Calculated properties

formula, space group, system, theory, remark, highest Γ-point phonon frequency [cm-1], measured
MgAu₅, #189, -, DFT (PBEsol), without LO-TO splitting, 224, -
Sr₃CaO₄, #221, -, DFT (r2SCAN), without LO-TO splitting, 348, -
MnRh₂In, #123, ε_biax = -2% in the (001) plane, DFT (PBEsol), without LO-TO splitting, 257, -
Ti₃MoC₃N, #160, -, PET-MAD-S 1.6 (machine-learned potential), without LO-TO splitting, 665, -
CsSb, P212121, -, r2SCAN+rVV10, without LO-TO splitting, 153, -
Ba2MgSe2I2, I4/mmm, on the lattice of Ba2MgS2I2, DFT (PBEsol), without LO-TO splitting, 379, -
In₂Au₄AsBi, #139, -, PET-OMat-S (machine-learned potential), doubtful: it relaxed to a cell whose proportions differ from the given one's by over 8%; without LO-TO splitting, 140, -
LaYO₃, #156, ε_biax = -1.5% in the (0001) plane, DFT (r2SCAN), without LO-TO splitting, 492, -
Mn(HSO4)2, P21/c, -, r2SCAN+U, without LO-TO splitting, 3319, -
YMn₂Sn₂, #139, in the unit cell of YMn₂Ge₂, hybrid DFT (HSE06), without LO-TO splitting, 281, -
InSnAs, #107, -, DFT (PBEsol), without LO-TO splitting, 109, -
Mg₅S₄Te, #119, ε_biax = -2% in the (001) plane, DFT (r2SCAN), without LO-TO splitting, 405, -
C40 CrSi2, P6222, +1% uniaxial strain along [0001], DFT (r2SCAN), without LO-TO splitting, 484, "CrSi2 (P6222): highest zone-centre phonon = 456 cm⁻¹ (the highest Raman-active mode, at 295 K, by Raman spectroscopy, on a single crystal)"
TaW₂Ru, #6, -, DFT (PBEsol), without LO-TO splitting, 216, -
SrThBr₆, #12, in the unit cell of CaThBr₆, rVV10, without LO-TO splitting, 199, -
IrAgCu2, P4/mmm, at 10 GPa, DFT-LDA, without LO-TO splitting, 281, -